Within r²SCAN, B3RhW3 (#63) is found to have a ⟨V_Bader⟩(W) of 13.0 Å^3, a ⟨V_Bader⟩(Rh) of 13.9 Å^3 and a ⟨V_Bader⟩(B) of 7.8 Å^3.

Within r²SCAN, a S_O center (next to 3 Lu) in LuO6ScY2 (#187) (1 out of 18) is found to have a lattice constant a of 3.709 Å, a cell parameter along the c axis of 12.19 Å, an average distance from the dopant site to its 3 nearest neighbors of 2.411 Å and a relative change in volume per atom of 3.218 %.

2H-silver aluminate (-1.5% (11-20) biaxial strain) was studied in r²SCAN, where its lattice constant a equals 2.853 Å, its cell parameter along the c axis equals 12.08 Å, its volumetric mass density equals 6.434 g/cc, its average nearest-neighbor distance equals 1.936 Å, its shortest Al–neighbor distance in the first coordination shell equals 1.889 Å and its longest Al bond length in the first coordination shell equals 1.914 Å. Experiment gives unstrained AgAlO2 (P63/mmc) a = 2.896, c = 12.219 Å (structure determination).

Nb2O13Se4 (#7) was studied in r²SCAN, where its energy above hull (E_hull) equals 0.0 meV per atom, its E_coh equals 4.68 eV per atom and its volumetric mass density equals 4.26 g/cc.